With GW (G0W0@r2SCAN), we obtain for tellurium(IV) oxide (TeO2) (#26) a theoretical E_g^dir of 4.75 eV, a VBM quasiparticle weight Z of 0.76, a quasiparticle renormalization factor Z at the CBM of 0.80, a theoretical SOC-corrected band gap of 4.70 eV and a theoretical SOC-corrected minimum direct gap of 4.71 eV. In the lab, TeO2 (alpha-TeO2 (paratellurite), P41212) shows a smallest direct gap of 3.79 eV (powder, diffuse reflectance spectroscopy). In the lab, TeO2 (amorphous) shows an optical gap of 3.79 eV (bulk glass).
Calculations on AuIrPdZn3Zr3 (#174) with DFT-r2SCAN yield a rigidity modulus of 52.1 GPa, a Young modulus of 140 GPa, a Poisson's ratio ν of 0.34, a mass density of 10.2 g cm⁻³, an inverse volume compressibility of 142 GPa and a universal anisotropy of 0.38.
Calculations on Br8H2NaOs (#12) with r2SCAN+rVV10 yield a ΔE_f of -0.49 eV atom⁻¹.
Calculations on Mn3S8Zr3 (#166) with DFT-r2SCAN yield a plasma frequency of 2.28 eV, an rms Fermi velocity ⟨v_F²⟩^(1/2) of 3.78 ×10⁵ m/s, a ρλ of 36.7 ×10⁻¹⁶ Ω m², a minimum plasma frequency of 1.45 eV, an ω_p,max of 2.59 eV and a ρ_0λ along the best axis of 28.7 ×10⁻¹⁶ Ω m².
Calculations on In4MnPd5 (#123) (fixed Mg4MnPd5 cell) with SevenNet-l3i5 (machine-learned potential) yield a K_0 of 170 GPa.
With r2SCAN with HSE06 band edges, we obtain for Ta on Pb's site in Pb2ZrTiO6 (R3m) (site 3a at 0 0 0) (remark: further charges may be stable) an unpaired electron count at charge +3 of 0.00, an unpaired electron count at charge +2 of 1 and an unpaired electron count at charge +1 of 0.00.
With DFT-r2SCAN, we obtain for BaPb3 (#166) a ΔE_f of -0.51 eV atom⁻¹. In experiments on BaPb3 (R-3m), the formation enthalpy is -42 kcal/mol (298 K).
Calculations on NiAs-type PbPt with MS2 yield a unit cell dimension a of 4.281 angstrom and a c of 5.459 angstrom. Experimentally, it has a = 4.26, c = 5.47 Å (B8_1).